DFT results

[r2SCAN+rVV10] InCd2CuSe4 in #121: shear modulus μ = 18 GPa, Young's modulus = 49 GPa
[r2SCAN+rVV10] AgCuPt2Sr5Sb4Cl2 in #160: shear modulus μ = 26 GPa, Young's modulus = 66 GPa
[r2SCAN+rVV10] Y4Te3Se4 in #12: shear modulus μ = 25.8 GPa, Young's modulus = 66.3 GPa, Poisson coefficient = 0.28, density = 5.38 g/cm^3, bulk modulus of elasticity = 50.7 GPa, elastic anisotropy index Aᵁ = 0.47
[DFT (r2SCAN)] Ba6Pd2Zn in P-31m: shear modulus μ = 7.8 GPa, Young's modulus = 20.1 GPa, Poisson coefficient = 0.29, density = 4.27 g/cm^3, bulk modulus of elasticity = 16.2 GPa, elastic anisotropy index Aᵁ = 0.10
[DFT (r2SCAN)] ordered Co3Ge0.5Si0.5 in #123: shear modulus μ = 94.3 GPa, Young's modulus = 245 GPa, Poisson coefficient = 0.30, density = 8.43 g/cm^3, bulk modulus of elasticity = 202 GPa, elastic anisotropy index Aᵁ = 1.1
[r2SCAN+rVV10] Ga2Ca3Si3O12 garnet: shear modulus μ = 95 GPa, Young's modulus = 240 GPa
[DFT (r2SCAN)] Pt3NbCa2Ge4 in #115: shear modulus μ = 33.2 GPa, Young's modulus = 91.1 GPa, Poisson coefficient = 0.37, density = 9.10 g/cm^3, bulk modulus of elasticity = 118 GPa, elastic anisotropy index Aᵁ = 0.18
[DFT (r2SCAN)] RuCaGe in #129: shear modulus μ = 43 GPa, Young's modulus = 106 GPa
[r2SCAN+rVV10] AuAsO2 in #5: shear modulus μ = 19.3 GPa, Young's modulus = 50.3 GPa, Poisson coefficient = 0.30, density = 7.34 g/cm^3, bulk modulus of elasticity = 35.4 GPa, elastic anisotropy index Aᵁ = 2.3
[DFT (r2SCAN)] Mn4CaP2 in #65: shear modulus μ = 30.7 GPa, Young's modulus = 80.2 GPa, Poisson coefficient = 0.31, density = 4.70 g/cm^3, bulk modulus of elasticity = 67.6 GPa, elastic anisotropy index Aᵁ = 2.5
[r2SCAN+rVV10] C11H10CrO3 in #11: shear modulus μ = 4.7 GPa, Young's modulus = 12.4 GPa, Poisson coefficient = 0.31, density = 1.63 g/cm^3, bulk modulus of elasticity = 10.7 GPa, elastic anisotropy index Aᵁ = 5.2
[r2SCAN+U] CoAgF6 in #2: shear modulus μ = 19 GPa, Young's modulus = 46 GPa
[DFT (r2SCAN)] Zn2Zr3Mg in #123: shear modulus μ = 43.1 GPa, Young's modulus = 112 GPa, Poisson coefficient = 0.30, density = 6.09 g/cm^3, bulk modulus of elasticity = 95.2 GPa, elastic anisotropy index Aᵁ = 2.1
[DFT (r2SCAN)] 2H-GaP: shear modulus μ = 57.2 GPa, Young's modulus = 141 GPa, Poisson coefficient = 0.23, density = 4.13 g/cm^3, bulk modulus of elasticity = 87.4 GPa, elastic anisotropy index Aᵁ = 0.21; vs measured: GaP (F-43m): shear modulus 56.5 GPa, Young's modulus 140 GPa, Poisson's ratio 0.31 (single crystal), bulk modulus 89.3 GPa; GaP (zincblende, F-43m): density 4.13 g/cm³ (300 K)
[DFT (r2SCAN)] TaGeH in #187: shear modulus μ = 114 GPa, Young's modulus = 282 GPa
[DFT (r2SCAN)] La3Au2Ge4 in C2/m: shear modulus μ = 45.9 GPa, Young's modulus = 117 GPa, Poisson coefficient = 0.27, density = 8.48 g/cm^3, bulk modulus of elasticity = 82.7 GPa, elastic anisotropy index Aᵁ = 0.17
[r2SCAN+U] Sr6FeTi3O14 in P4mm: shear modulus μ = 89.2 GPa, Young's modulus = 223 GPa, Poisson coefficient = 0.25, density = 5.12 g/cm^3, bulk modulus of elasticity = 150 GPa, elastic anisotropy index Aᵁ = 0.04
[DFT (r2SCAN)] ordered Ga0.75Al0.25N in #121: shear modulus μ = 117 GPa, Young's modulus = 293 GPa
[r2SCAN+rVV10] C32H20Cl4Cu2N2O8 in #12: shear modulus μ = 5.2 GPa, Young's modulus = 13.6 GPa, Poisson coefficient = 0.32, density = 1.72 g/cm^3, bulk modulus of elasticity = 11.4 GPa, elastic anisotropy index Aᵁ = 10
[DFT (r2SCAN)] TaGaO4 in #30: shear modulus μ = 85.2 GPa, Young's modulus = 226 GPa, Poisson coefficient = 0.32, density = 8.19 g/cm^3, bulk modulus of elasticity = 213 GPa, elastic anisotropy index Aᵁ = 0.27
[DFT (r2SCAN)] SnGe2O6 in P42/mnm: shear modulus μ = 126 GPa, Young's modulus = 320 GPa
[DFT (r2SCAN)] Ru5CrSc2B2 in #127: shear modulus μ = 114 GPa, Young's modulus = 297 GPa, Poisson coefficient = 0.30, density = 8.66 g/cm^3, bulk modulus of elasticity = 246 GPa, elastic anisotropy index Aᵁ = 0.10
[r2SCAN+rVV10] Ti3Se7 in #2: shear modulus μ = 23 GPa, Young's modulus = 60 GPa
[DFT (r2SCAN)] AgNiLa2 in #11: shear modulus μ = 10.4 GPa, Young's modulus = 29.2 GPa, Poisson coefficient = 0.41, density = 7.12 g/cm^3, bulk modulus of elasticity = 51.1 GPa, elastic anisotropy index Aᵁ = 0.92
[DFT (r2SCAN)] TaScCa2N4 in #10: shear modulus μ = 139 GPa, Young's modulus = 333 GPa, Poisson coefficient = 0.20, density = 6.04 g/cm^3, bulk modulus of elasticity = 183 GPa, elastic anisotropy index Aᵁ = 0.05
[DFT (r2SCAN)] Al20Ti2Pr in #227: shear modulus μ = 63.9 GPa, Young's modulus = 156 GPa, Poisson coefficient = 0.22, density = 3.29 g/cm^3, bulk modulus of elasticity = 93.4 GPa, elastic anisotropy index Aᵁ = 0.10
[DFT (r2SCAN)] Cs4TiO4 in P-1: shear modulus μ = 10 GPa, Young's modulus = 26 GPa
[DFT (r2SCAN)] AgZnAl in P3m1: shear modulus μ = 21 GPa, Young's modulus = 59 GPa
[DFT (r2SCAN)] Pt4Ni3Ti2 in #12: shear modulus μ = 93.1 GPa, Young's modulus = 246 GPa, Poisson coefficient = 0.32, density = 14.2 g/cm^3, bulk modulus of elasticity = 230 GPa, elastic anisotropy index Aᵁ = 0.73
[DFT (r2SCAN)] Ga2Se3 in #169: shear modulus μ = 23 GPa, Young's modulus = 56 GPa; vs measured: Ga2Se3 (F-43m): Young's modulus 60.5 GPa (Berkovich nanoindentation)
[DFT (r2SCAN)] AlInAuCa in #12: shear modulus μ = 41.2 GPa, Young's modulus = 103 GPa, Poisson coefficient = 0.25, density = 7.23 g/cm^3, bulk modulus of elasticity = 69.7 GPa, elastic anisotropy index Aᵁ = 0.39
[DFT (r2SCAN)] AlNi6Mn in #225: shear modulus μ = 98 GPa, Young's modulus = 252 GPa